{"compound": "AuOCl (gold(III) oxide chloride)", "space_group": "No. 148", "method": "r²SCAN+rVV10", "formation energy [eV/atom]": -0.32}
{"compound": "Ti₂MnIr", "space_group": "No. 123", "method": "DFT-PBEsol", "formation energy [eV/atom]": -0.70}
{"compound": "NaLuW₂O₈ (NaLuW)", "space_group": "No. 82", "method": "DFT (r2SCAN)", "magnetic moment [μB/atom]": 0.00}
{"compound": "Cs₃RhTl₄", "space_group": "No. 123", "method": "DFT (r2SCAN)", "ρ_calc [g/cm^3]": 5.78, "decomposition energy (negative if stable) [meV/atom]": 48, "atomization energy per atom [eV/atom]": 2.12, "density of states at the Fermi level [per eV per atom]": 0.66}
{"compound": "InB₇N₈", "space_group": "No. 35", "method": "rev-vdW-DF2", "remark": "doubtful", "hole effective mass (harmonic mean over directions) [mₑ]": 0.699}
{"compound": "SrHgTl₂", "space_group": "No. 63", "method": "DFT (r2SCAN)", "formation energy [eV/atom]": -0.37}
{"compound": "LaAuGe", "space_group": "No. 186", "method": "DFT-PBEsol", "volume [Å³ per atom]": 23.0, "expt.": "volume 23.45 Å³/atom (diffraction)"}
{"compound": "HgPtS2", "space_group": "C2/m", "method": "r²SCAN+rVV10", "volume [Å³ per atom]": 21.4}
{"compound": "gray antimony (Sb)", "system": "pressure: 0.5 GPa", "method": "DFT (r2SCAN)", "remark": "doubtful", "average DOS within approximately ±0.2 eV of the Fermi level [states/eV per atom]": 0.094}
{"compound": "Cs₃RhClF₅", "space_group": "No. 8", "method": "the Bethe-Salpeter equation (on r²SCAN's bands)", "BSE binding energy of the lowest singlet exciton [eV]": 3.875, "E(first non-dark singlet) − E(S1) [meV]": 3279, "singlet–triplet exchange splitting of the lowest exciton [meV]": 583.3}
{"compound": "CdZnO2", "space_group": "P-4m2", "method": "DFT-PBEsol", "polycrystalline shear modulus in the Voigt-Reuss-Hill approximation [GPa]": 24.73, "Hill-averaged Young's modulus [GPa]": 69.54, "elastic constant C11 [GPa]": 170.3, "elastic constant C12 [GPa]": 78.68, "elastic constant C13 [GPa]": 116.4, "elastic constant C33 [GPa]": 148.7}
{"compound": "TiCoRuGa", "space_group": "No. 216", "method": "DFT (r2SCAN)", "magnetic moment [μB/atom]": 0.00}
{"compound": "WMoSe₂Te₂", "space_group": "No. 187", "system": "substitutional Sb impurity at the Se site, doped with 25% antimony", "method": "rev-vdW-DF2", "remark": "doubtful", "cell spin magnetic moment [μ_B]": 0.121, "highest spin moment of any atom [μ_B]": 0.070}
{"compound": "Y₂HS₂", "space_group": "No. 194", "method": "r²SCAN+rVV10", "formation energy [eV/atom]": -1.94}
{"compound": "Ru₅Ir", "space_group": "No. 155", "method": "DFT-PBE", "average DOS within approximately ±0.2 eV of the Fermi level [states/eV per atom]": 0.868}
{"compound": "AlN (aluminium nitride)", "system": "+3% uniaxial deformation along [1-100]", "method": "HSE06@PBE", "calculated minimum direct energy gap [eV]": 5.282, "expt.": "unstrained AlN (wurtzite, P63mc): band gap 6.2 eV (300 K, direct)"}